Simulation summary

Formula  Space group  Case  Functional  Remark  Result  measured
K₄ScNp₃O₁₂  C2/m  -  r2SCAN+U  -  energy above hull 20 meV/atom; density 6.14 g/cm³  -
kesterite Ag₂ZnSnS₄  -  n-type carriers  r2SCAN + SOC  -  Seebeck coefficient at 900 K (doping 1e+18 per cm³) -410 μV/K; Seebeck coefficient at 900 K (doping 1e+19 per cm³) -226 μV/K; Seebeck coefficient at 900 K (doping 1e+20 per cm³) -87 μV/K  -
Ga₀.₆₃₃As₀.₃₆₇P  F4̄3m  random solid solution  r2SCAN  The cell didn't keep the structure that is given, since its atoms moved up to 0.9 Å from their sites and it was strained by 7%, so its values are those of a distorted form  mixing energy -0.7 meV/atom; interaction parameter -0.006 eV per shared site; density 4.02 g/cm³; volume above Vegard's law -1.9 %  -
TaSeS  P2/m  -  PBEsol  -  density of states within about 0.4 eV of the Fermi level 0.468 states/eV per atom  -
BaSr₃Ag₄Se₆  Cm  -  HISS+SOC  -  calculated band gap 2.2 eV  -
Er₂Co(SO₄)₂(TeO₃)₂  P1̄  -  r2SCAN+U shifted to the HSE06 gap  -  refractive index at 589 nm (at 29° from c) 1.79; refractive index at 589 nm (at 54° from b) 1.86; refractive index at 589 nm (at 21° from a) 1.88  -
Sr₆Mg₅In  Cmmm  -  r2SCAN  -  calculated band gap 0.0 eV  -
SrY₂O₄  Fd3̄m  -  HSE06  -  calculated band gap 5.3 eV  SrY2O4 (Pnma): band gap = 6.1 eV (vacuum-ultraviolet reflectance)
HgCd2Se3  Cc  -  HSE06 + SOC  -  undoped conductivity over relaxation time (best conducting, 600 K) 0.0014 ×10¹⁸ per Ω m s; undoped conductivity over relaxation time (best conducting, 900 K) 0.036 ×10¹⁸ per Ω m s; undoped conductivity over relaxation time (second, 600 K) 0.0014 ×10¹⁸ per Ω m s; undoped conductivity over relaxation time (second, 900 K) 0.036 ×10¹⁸ per Ω m s; undoped conductivity over relaxation time (third, 600 K) 0.0014 ×10¹⁸ per Ω m s; undoped conductivity over relaxation time (third, 900 K) 0.036 ×10¹⁸ per Ω m s  -
RbYbSe₂  P6₃/mmc  on the lattice of KYbSe2  PET-OMat-S (machine-learned potential)  -  bulk modulus 46 GPa  -
K₄Ge₄As₂SbP  Cm  -  PBEsol  -  formation energy -0.3 eV per atom  -
Ta₃MoAsP₃  Amm2  -  WC  -  density of states within about 0.2 eV of the Fermi level 0.375 states/eV per atom  -
TlHg₂PdF₈  P1̄  -  r2SCAN  -  energy above hull 73 meV/atom; cohesive energy 2.77 eV/atom; density 7.41 g/cm³; formation energy with spin-orbit coupling -1.575 eV/atom  -
ZrSi₂  Cmcm  -  r2SCAN  -  superconducting temperature at other mu star (0.10) 0.00 K; superconducting temperature at other mu star (0.16) 0.00 K  -
Ba2CuMgMo2F14  C2/c  -  r2SCAN+U  -  density 4.92 g/cm³  -
Cu₃AsSeS₃  Cm  -  r2SCAN  -  vibrational free energy (50 K) 33 meV/atom; vibrational free energy (100 K) 29 meV/atom; vibrational free energy (200 K) 10 meV/atom; vibrational free energy (298 K) -19 meV/atom; vibrational free energy (600 K) -152 meV/atom; vibrational free energy (1000 K) -386 meV/atom  -
MnTa4C2S4  P2/m  -  r2SCAN  -  sizes of spin moments (with spin-orbit coupling, Mn) 4.15 μB  -
Ti₂CrPt  P4/mmm  (101) face, outermost layer a half layer of Cr, subsurface Ti  r2SCAN  -  work function 3.8 eV  -
BaBiRuO₆  P312  -  r2SCAN  -  distance to the next valence band of its spin 0.00 eV  -
K₁₂TaO₆  R3̄  -  r2SCAN  -  least plasma energy over polarisations 1.66 eV; ratio of the second-greatest to the greatest of the three principal plasma energies 1; share of sunlight that a flat surface absorbs 64 %; transmittance of daylight through a film 10 nm thick 89 %; plasmonic quality −ε1/ε2 at 633 nm 0.02; reflectance at 633 nm 19 %  -
CrMnFe₁₄  Cmmm  -  r2SCAN + SOC  -  magnetic hardness parameter 0.17; spin magnetisation 2.24 T  -
C₄H₅N₃O₅  Cmc2₁  -  r2SCAN+rVV10  -  electron effective mass 3.80 electron masses  -
Cd₂ZnSe₂S  Cmc2₁  hydrogen interstitial (Hᵢ), in the growth that favours it most  r2SCAN+rVV10 with HSE06 band edges  -  formation energy with Fermi level at valence band top (charge +1) 0.58 eV; formation energy with Fermi level at valence band top (charge -1) 3.82 eV  -
YLuAg4O8  I-4  -  SevenNet-l3i5 (machine-learned potential)  -  bulk modulus 138 GPa  -
PtZn3  I4/mmm  -  PBEsol  -  formation energy -0.4 eV per atom  -
SrSnO3  Imma  N on O's site, site 8g at 0.25 0.04 0.25  r2SCAN with HSE06 band edges  The perfect crystal gains by a distortion that a defect or a carrier set off in another calculation, so it is probably unstable at 0 K, and these numbers are for the undistorted form  zero phonon line (hole capture at charge -1) 2.33 eV; relaxation energy (hole capture at charge -1) 1.01 eV; mean phonon energy (hole capture at charge -1) 47 meV; lower bound on the Huang Rhys factor (hole capture at charge -1) 21.3; classical barrier to nonradiative capture (hole capture at charge -1) 0.43 eV; emission peak if radiative (hole capture at charge -1) 1.32 eV  -
V₃Co₂₀B₆  Fm3̄m  -  r2SCAN  without LO-TO splitting  highest zone-center phonon 592 cm⁻¹  -
Sb2Se2Te  R-3m  +1.5% shear strain between [11-20] and [0001]  LDA  -  lowest optical phonon at the zone centre (negative if imaginary) 58.19 cm⁻¹  -
orthorhombic CaZrO₃  Pnma  -  r2SCAN+U, scaled to measurement  -  energy of Mn²⁺'s emission from r2SCAN+U 2.01 eV  -
BaGeTeO₆  P312  missing oxygen atom (V_{O})  r2SCAN with HSE06 band edges  further charges may be stable  emission width at 300 K (electron capture at charge +1) 0.74 eV  -
PbHfCl₆  P3̄1c  -  r2SCAN+rVV10  -  hole mass (in the ab plane) 3.5 m_e; hole mass (along c) 3.6 m_e  -
LaAg  P2₁/m  no spin  r2SCAN  -  formation energy -0.3 eV per atom  -